SrSe (Fm-3m, Z = 4, diffraction) was studied experimentally, and its cell volume equals 241.8 Å³.
BiAsO4 (H0_4 type, I41/a, Z = 4) was studied experimentally, and its cell volume equals 303.4 Å³.
Cu3VSe4 (sulvanite type, P-43m, Z = 1) was studied experimentally, and its cell volume equals 172.7 Å³.
As measured, Ca2NF (I41/amd, 16 atoms per cell, single crystal, single-crystal diffraction) is found to have a cell volume of 252.7 Å³.
CuS (covellite, P63/mmc, 12 atoms per cell) was studied experimentally, and its cell volume equals 204.2 Å³.
As measured, ZnCr2O4 (H1_1 (spinel type), Fd-3m, 56 atoms per cell, diffraction) is found to have a cell volume of 578 Å³.
As measured, KCaVO4 (Pnma, 28 atoms per cell, powder X-ray diffraction) is found to have a cell volume of 402.8 Å³.
La3Si6N11 (P4bm, Z = 2, 293 K, diffraction) was studied experimentally, and its cell volume equals 503.6 Å³.